Computed values

| crystal | space group | system | theory | remark | result | measured |
|---|---|---|---|---|---|---|
| NiSi2 | Fm-3m | uniaxial ε_[001] = -2.25%, ε⊥ = 0 | r²SCAN | - | in-plane ρλ product 13.65 10⁻¹⁶ Ω m²; ρ0λ along c 15.15 10⁻¹⁶ Ω m²; strain energy 4.527 meV per atom; uniaxial stress (tension positive) -4.974 GPa | - |
| CsBr2F | P2/m | - | r²SCAN | - | magnetization M 0.00 Bohr magnetons per atom | - |
| YThB4 | Immm | - | r²SCAN | - | mean atomic volume 13.0 Å^3/atom | - |
| Rb2W2O7 | P21/c | - | r²SCAN | - | volumetric mass density 6.34 g/cm³; decomposition energy (negative if stable) -19 meV per atom; atomization energy per atom 5.78 eV atom⁻¹ | - |
| ordered Hg0.5Mg0.5S | P3m1 | - | PET-MAD-S 1.6 (machine-learned potential) | - | mean atomic volume 24.4 Å^3/atom | - |
| Al3PSb2 | I-4m2 | +2.25% shear, axes [001] and [100] | PET-MAD-S 1.6+D3(BJ) (machine-learned potential) | - | average lattice thermal conductivity at room temperature 28.23 W/m·K; κL perpendicular to c at room temperature 31.31 W/m·K; mean phonon thermal conductivity κph at room temperature, excluding phonon-isotope scattering 28.75 W/m·K | - |
| Sc3Ni4Si4 | Immm | - | r²SCAN | - | G 102 GPa; E 249 GPa | - |
| L12 ScPt3 | - | - | PBE | - | mean atomic volume 16.1 Å^3/atom | volume = 15.45 Å³/atom (diffraction) |
| Mg3SbN | Pm-3m | - | HSE06 | - | calculated band gap Eg 1.41 eV | Mg3SbN (Pm-3m): smallest direct gap = 1.3 eV (film, 295 K, optical absorption onset) |
| SmN | Fm-3m | - | HSE06 | 4f levels left out | calculated band gap Eg 0.67 eV | SmN (Fm-3m): optical gap = 1.3 eV (give or take 0.1, at an unstated temperature, by optical reflection and transmission, on a polycrystalline film) |
| cubic BN | - | under biaxial strain of +1% in the (001) plane | non-SCC DFTB (tight binding) | - | hole eff. mass (directional harmonic avg.) 0.637 m0; strain energy 2.684 meV per atom; average of the two in-plane principal stresses (tension taken as positive) 6.632 GPa | - |
| K2PbMgI6 | R3 | - | r2SCAN+rVV10 | - | calculated Eg (direct) 3.88 eV | - |
| ZrSiC2 | P3m1 | - | PBEsol | - | calculated smallest valence-to-conduction band gap at the same k-point 0.837 eV | - |
| K2SiN2 | Ibam | - | r²SCAN | - | volumetric mass density 2.71 g/cm³; atomization energy per atom 3.90 eV atom⁻¹ | - |
| CdSc2Se4 | I-4 | - | PBEsol | - | volumetric mass density 4.293 g/cm³; mean nearest-neighbor separation 2.571 Å; length of lattice vector a 5.848 Å; c-axis lattice parameter 11.72 Å; average Sc-site bond length (4 nearest neighbors) 2.558 Å | - |
| AsOBr | P21/m | - | r2SCAN+rVV10 | - | ΔHf -0.85 eV atom⁻¹ | - |